First-principles data

* orthorhombic NbWMo2Se8 (space group Imm2, no. 44): r²SCAN+D3(BJ) mean atomic volume 20.8 Å³/atom
* cubic Tl3W4O12 (space group Im-3m, no. 229): r²SCAN mean atomic volume 12.9 Å³/atom
* TaW2Ga (space group P4/mmm): GGA-PBEsol mean atomic volume 15.8 Å³/atom
* hexagonal YAu5 (space group P-62m, no. 189): PET-OMat-S (machine-learned potential) mean atomic volume 19.5 Å³/atom
* tetragonal Pt2CuZn5 (space group I4/mmm, no. 139): r²SCAN mean atomic volume 13.8 Å³/atom
* tetragonal FeCoRh4 (space group P4/mmm, no. 123): r²SCAN mean atomic volume 13.2 Å³/atom
* monoclinic NiPd4Au6 (space group C2/m, no. 12): GGA-PBEsol mean atomic volume 15.5 Å³/atom
* monoclinic K2CuPd3F12 (space group C2/m, no. 12): r²SCAN+U mean atomic volume 16.6 Å³/atom
* 87R-carborundum (space group R3m, no. 160): HSE mean atomic volume 10.3 Å³/atom [lab value: volume 10.34 Å³/atom (diffraction)]
* hexagonal MgYAu2 (space group P63/mmc, no. 194): GGA-PBEsol mean atomic volume 20.5 Å³/atom
* triclinic ZnGa2HfS6 (space group P-1, no. 2): r²SCAN+rVV10 mean atomic volume 21.0 Å³/atom
* trigonal Y3B (space group P-31m, no. 162): r²SCAN mean atomic volume 26.0 Å³/atom
* monoclinic Tl2Ti4(AsO4)(PO4)5 (space group C2, no. 5): HSE mean atomic volume 13.4 Å³/atom
* orthorhombic BaCaAu4Si4 (space group Cmmm, no. 65): HSEsol mean atomic volume 19.5 Å³/atom
* W5Os2Ir5 (space group P2/m): r²SCAN mean atomic volume 14.7 Å³/atom
* TaAs2 (space group C2/m): PET-OMat-S+D3(BJ) (machine-learned potential) mean atomic volume 17.7 Å³/atom